| compound | space group | case | method | remark | result | experiment |
|---|---|---|---|---|---|---|
| LiRuAs | P4/nmm | - | DFT-r2SCAN | - | magnitude of e²qQ/h at the Ru site 52.6 MHz; highest pure quadrupole resonance frequency of ruthenium 15.8 MHz; principal EFG component Vzz at the As site -6.59 ×10²¹ V/m²; asymmetry parameter of the electric field gradient at As 0.00; magnitude of e²qQ/h at the As site 49.5 MHz; highest pure quadrupole resonance frequency of arsenic 24.8 MHz | - |
| Pt₂SbTe₃ | P-3m1, no. 164 | - | DFT-HSE06 | - | theoretical band gap including spin-orbit coupling 0.00 eV | - |
| Li₂Cs₂SeTe | P4mm, no. 99 | - | DFT-PBEsol | - | lowest q = 0 optical phonon frequency ν_opt (minus sign if imaginary) 50.37 cm^-1; direction-averaged optical dielectric constant 4.767; orientationally averaged refractive index in the long-wavelength limit 2.183; optical birefringence (extraordinary minus ordinary) -0.091 | - |
| Ba₂CaH₆P₄O₁₆ | P2₁/c, no. 14 | - | DFT-r2SCAN | - | H–O nearest-neighbor distance 1.00 angstrom; P–O nearest-neighbor distance 1.51 angstrom; Ca–O nearest-neighbor distance 2.29 angstrom; Ba–O nearest-neighbor distance 2.68 angstrom | - |
| URa₂Se₄ | Pbam, no. 55 | - | r²SCAN+rVV10 | - | mean atomic volume 34.8 Å³ per atom | - |
| Ag₂SrBaPSb | Imm2, no. 44 | - | SevenNet-0 (machine-learned potential) | - | mean atomic volume 28.4 Å³ per atom | - |
| NpInY₂O₈ | Cmmm, no. 65 | - | DFT-HSE06 | - | theoretical direct band gap 2.87 eV; theoretical band gap including spin-orbit coupling 2.49 eV; theoretical smallest direct gap including spin–orbit coupling (SOC) 2.51 eV | - |
| Co₂Sr₅N₄ | P4/ncc, no. 130 | - | DFT-r2SCAN | - | average self-force constant of Sr 95 N/m; average self-force constant of Co 225 N/m; average self-force constant of N 150 N/m | - |
| Pr₃WO₉B | P6₃, no. 173 | - | DFT-r2SCAN | - | effective e33 along the optimum direction 0.77 C m⁻²; maximum longitudinal piezoelectric coefficient d33* 4.2 pC/N; largest shear piezoelectric strain coefficient 8.3 pC/N; abs(dh) 4.5 pC/N; maximum longitudinal piezoelectric voltage coefficient g33* 31.0 mV m/N; largest squared electromechanical coupling coefficient for thickness vibration 2.1 % | - |
| calcium chloride iodide | C2/m, no. 12 | - | r²SCAN+rVV10 shifted to the HSE06 gap | - | n (λ = 589 nm, E nearly ⊥ bc) 1.84; principal index of refraction at λ = 589 nm with vibration direction 9° from c 1.85; index of refraction along b at a wavelength of 589 nm 1.86 | - |
| Mg₃SeS₂ | Cc, no. 9 | - | r²SCAN+rVV10 | - | theoretical Kane parameter Ep for the transition across the lowest direct bandgap 3.52 eV | - |
| hexagonal BeO(10-10) on an orthorhombic ZnGeN₂(100) substrate | - | - | r²SCAN+rVV10 with HSE06 band edges | - | valence band offset ΔEv (positive if lower in ZnGeN₂) -1.95 eV; conduction band offset ΔEc (positive if lower in ZnGeN₂) 4.38 eV | - |
| K₂TeO₂F₄ | I4/m, no. 87 | - | DFT-r2SCAN | - | electron eff. mass (ab plane) 1.0 m₀; conduction-band effective mass along c 0.83 m₀ | - |
| Zn2Ge3O8 | P4332 | - | DFT-r2SCAN | - | static dielectric constant 9.6 | - |
| BaHgAsH | P4/nmm | - | DFT-HSE06 | doubtful: it relaxed to a cell whose proportions differ from the given one's by over 8%; without LO-TO splitting | highest Γ-point phonon frequency 766 cm^-1 | - |
| BaB₂Se₄ | Cccm, no. 66 | Br on the Se site (Br_Se), 8l site at (0.25, 0.89, 0) | r²SCAN+rVV10 with HSE06 band edges | - | transition level ε(+/0) measured from the VBM 1.99 eV; donor ionization energy (+/0) 0.55 eV | - |
| AlZn₃Sr₂ | Cm, no. 8 | - | DFT-r2SCAN | - | Fermi-level density of states 0.46 per eV per atom | - |
| Pt₃Nb | P6₃/mmc, no. 194 | - | DFT-PBEsol | - | mean atomic volume 15.4 Å³ per atom | Pt3Nb (P21/m): volume 15.35 Å³/atom (diffraction) |
| AlAgTeSe | I2₁2₁2₁, no. 24 | - | r²SCAN+rVV10 | - | bulk modulus B0 53 GPa | - |
| SnGeSb₄Te₈ | C2/m, no. 12 | nanosheet, layer count 1 | DFT (LDA) | - | average electron effective mass 0.10 m₀ | - |
| HfCuCsTe₃ | P2₁/m, no. 11 | - | r²SCAN+rVV10 | - | theoretical direct band gap 0.26 eV; theoretical band gap including spin-orbit coupling 0.11 eV | - |
| CrW₂V₃ | Cmmm, no. 65 | - | DFT-r2SCAN | - | largest sphere-integrated spin magnetic moment 1.80 μB | - |
| Cu3Sn | P63/mmc | - | DFT-r2SCAN | - | average net Bader charge per Cu atom -0.07 e; average net Bader charge per Sn atom 0.21 e | - |
| B2 PdLi | - | +1% biaxial strain parallel to (111) | DFT-HSE06 | - | theoretical E_gap 0.00 eV | - |
| RuInO₄ | P2₁/c, no. 14 | - | DFT-r2SCAN | - | heat of formation -1.37 eV atom⁻¹ | - |
| KCl2 | I4/mmm | on the lattice of RbCl2 | DFT-PBEsol | - | lowest q = 0 optical phonon frequency ν_opt (minus sign if imaginary) 30.75 cm^-1 | - |
| PdTeI₂ | P-1, no. 2 | p-type carriers | r²SCAN + SOC | The undoped crystal's own electrons and holes change the coefficient by 10 μV/K or more up to 10¹⁸ per cm³ at 300 K, up to 10²⁰ at 600 K and up to 10²⁰ at 900 K, and the second set's often at heavier doping and lower temperature too. Those values, of which some even have their sign reversed, hang on the gap, and on giving electrons and holes the same relaxation time. r2SCAN usually makes a gap too narrow. HSE06 gives these bands a gap of 0.49 eV | Seebeck coefficient at 900 K and a carrier concentration of 1e+18 cm⁻³ -71 uV/K; Seebeck coefficient at 900 K and a carrier concentration of 1e+19 cm⁻³ -46 uV/K; Seebeck coefficient at 900 K and a carrier concentration of 1e+20 cm⁻³ 151 uV/K; Seebeck coefficient at 900 K and a carrier concentration of 1e+21 cm⁻³ 134 uV/K | - |
| Ba2ZnGa3Al4 | P-4m2 | - | DFT-r2SCAN | - | Fermi-level density of states 0.24 per eV per atom | - |
| C₄₆H₄₄N₆Se₂ | P-1, no. 2 | - | r²SCAN+D3(BJ) | doubtful | static dielectric constant 5.9 | - |
| Ti4CrAlN2 | P-6m2 | (11-20) surface, 5.9 Å film | DFT-PBEsol | doubtful | work function 3.26 eV | - |
| TlCaO₆Cl | P312, no. 149 | - | r²SCAN+D3(BJ)-ATM | - | lowest q = 0 optical phonon frequency ν_opt (minus sign if imaginary) -55.51 cm^-1; direction-averaged optical dielectric constant 4.046; orientationally averaged refractive index in the long-wavelength limit 2.011 | - |
| TiZrHfTe₅S | P1, no. 1 | - | rVV10 | - | heat of formation -0.88 eV atom⁻¹ | - |